Formula	Space group	System	Theory	Remark	Result	observed
ordered Sc0.25Ga0.5Al0.25N	Pmm2, #25	-	DFT-HSE06	-	strong-absorption onset (α = 10 μm⁻¹) 4.753 eV; R at 589 nm 14.80 %; index of refraction n for 589 nm light 2.251; Im(ñ) at 589 nm 0.000; index of refraction n for 193 nm light 2.962; Im(ñ) at 193 nm 0.861	-
SmRuGe	P4/nmm, #129	-	PET-OMat-S (machine-learned potential)	-	average volume per atom 21 A^3/atom	SmRuGe (Pnma): volume 19.11 Å³/atom (diffraction)
Hf3Rh2PdGaAl2	Amm2, #38	-	DFT-r2SCAN	-	N_5d(EF) of Hf in states/(eV·Hf atom) 0.54; N_4d(EF) of Rh in states/(eV·Rh atom) 0.42; N_4d(EF) of Pd in states/(eV·Pd atom) 0.14; N_4s(EF) of Ga in states/(eV·Ga atom) 0.022; N_4p(EF) of Ga in states/(eV·Ga atom) 0.35; N_3p(EF) of Al in states/(eV·Al atom) 0.36	-
Ta2RhSe6	C2/m	-	r2SCAN+rVV10	-	plasma energy 2.48 eV; vF,rms 4.31 ×10⁵ m/s; λ × ρ0 36.6 ×10⁻¹⁶ Ω m²; smallest principal plasma frequency 0.51 eV; largest principal plasma frequency 4.14 eV; ρλ product along the best axis 13.6 ×10⁻¹⁶ Ω m²	-
NbAlB	Cmcm, #63	-	DFT-r2SCAN	-	unscreened Drude ħω_p 4.75 eV; smallest principal value of unscreened ħω_p 2.62 eV; first (lowest) plasmon energy 20.45 eV; solar energy absorption of an opaque layer 50 %; daylight transmittance of a 10 nm film 24 %; spectral width of the hyperbolic regime 0.14 eV	-
C4H7ClN2Na2O4S	Imma, #74	-	r2SCAN+rVV10	-	effective mass of electrons 2.30 m_0	-
Ti2TaTe6	C2/m, #12	-	r2SCAN+rVV10	-	absorption cross section per unit volume of a small sphere in water from 400 to 700 nm 15 μm²/μm³; absorption cross section per unit volume of a small sphere in water from 700 to 1350 nm 7.6 μm²/μm³	-
PdS	P63/mmc, #194	(0001) biaxial strain, ε = +2%	DFT-r2SCAN	-	average volume per atom 17 A^3/atom	unstrained PdS (P42/m): volume 17.07 Å³/atom (diffraction)
Ba2SrAl2As4	C2/m, #12	holes	HSE06 + SOC	-	thermoelectric power at 300 K and a carrier density of 1e+18 cm⁻³ 512 uV/K; thermoelectric power at 300 K and a carrier density of 1e+19 cm⁻³ 316 uV/K; thermoelectric power at 300 K and a carrier density of 1e+20 cm⁻³ 146 uV/K; thermoelectric power at 300 K and a carrier density of 1e+21 cm⁻³ 37 uV/K	-
CdMoTeO6	P-421m	electrons	HSE06 + SOC	-	thermoelectric power at 900 K and a carrier density of 1e+18 cm⁻³ -794 uV/K; thermoelectric power at 900 K and a carrier density of 1e+19 cm⁻³ -596 uV/K; thermoelectric power at 900 K and a carrier density of 1e+20 cm⁻³ -397 uV/K; thermoelectric power at 900 K and a carrier density of 1e+21 cm⁻³ -199 uV/K	-
glassy Zn0.65Mg0.21Ga0.07W0.07O1.175	-	-	r2SCAN+rVV10	a learned potential made the glass	Cahill minimum lattice thermal conductivity at 300 K 0.98 W/mK; high-temperature minimum thermal conductivity (Cahill model) 1.1 W/mK; longitudinal sound velocity vl 5.25 km s⁻¹; shear sound velocity 2.58 km s⁻¹	-
MnF4	P21/c	-	r2SCAN+U+rVV10	-	vib. free energy (50 K) 65 meV atom⁻¹; vib. free energy (100 K) 63 meV atom⁻¹; vib. free energy (200 K) 53 meV atom⁻¹; vib. free energy (298 K) 35 meV atom⁻¹; vib. free energy (600 K) -55 meV atom⁻¹; vib. free energy (1000 K) -231 meV atom⁻¹	-
EuAgP	P63/mmc, #194	-	DFT-r2SCAN	-	absorption cross section per unit volume of a small sphere in water from 400 to 700 nm 7.9 μm²/μm³; absorption cross section per unit volume of a small sphere in water from 700 to 1350 nm 3.4 μm²/μm³	-
C6H7ClN2O3	P21/c, #14	-	r2SCAN+rVV10	-	conduction-band density-of-states effective mass 14 m_0; effective density of states for electrons at T = 300 K 1.3e+21 cm^-3; CB1–CB2 separation 0.00 eV; hole effective mass mh* 27 m_0; hole density-of-states effective mass 19 m_0; hole effective density of states (Nv) at 300 K 2.1e+21 cm^-3	-
Cs2CrTiS4	Fddd, #70	-	r2SCAN+rVV10	-	net magnetic moment μ 0.5 Bohr magnetons per atom	-
C9H24Ga2N2	P2/c, #13	-	r2SCAN+rVV10	-	conduction-band effective mass along b 0.67 m_0; effective mass of electrons at an angle of 16° to the crystallographic a axis 0.69 m_0; me* (16° from c*) 0.83 m_0	-
Pd2Ga	Pnma	-	DFT-r2SCAN	-	modulus of rigidity 47.9 GPa; Young's modulus 131 GPa; Poisson ratio (ν) 0.37; D_calc 10.7 g/cm³; bulk modulus under hydrostatic loading 163 GPa; elastic anisotropy index Aᵁ 0.47	-
Al4P3N	P-43m, #215	-	DFT-PBEsol	-	estimated Vickers hardness (empirical correlation) 8.245 GPa; polycrystalline P-wave velocity 8.299 km s⁻¹; transverse elastic wave velocity in the polycrystal 4.611 km s⁻¹; Debye temperature (elastic) 590.4 K	-
YPtSb	F-43m	(100) surface, ending in Pt over YSb, from the bulk band edges	DFT-HSE06	-	surface electron affinity 3.5 eV	-
Cs2PdS2	Immm, #71	-	DFT-HSE06	-	computed min. direct gap 2.632 eV	-
La8RhPt2	C2/m, #12	-	DFT-r2SCAN	-	net spin moment μS from a spin-orbit calculation 1.18 μB per formula unit	-
C2H3N3O5SZn2	Pnma, #62	-	r2SCAN+rVV10	-	electric field gradient Vzz at C -2.30 ×10²¹ V/m²; quadrupole asymmetry parameter for carbon 0.57; electric field gradient Vzz at S -1.78 ×10²¹ V/m²; quadrupole asymmetry parameter for sulfur 0.04; modulus of the sulfur nuclear quadrupole coupling e²Qq/h 2.99 MHz; max. NQR freq. (S) 1.50 MHz	-
Li2FeF5	C2/c, #15	-	DFT-HSE06	-	computed energy band gap 5.0 eV	-
Ca2Pt6Sb	C2/m	-	DFT-r2SCAN	-	absorption cross section per unit volume of a small sphere in water from 400 to 700 nm 18 μm²/μm³; absorption cross section per unit volume of a small sphere in water from 700 to 1350 nm 4.3 μm²/μm³	-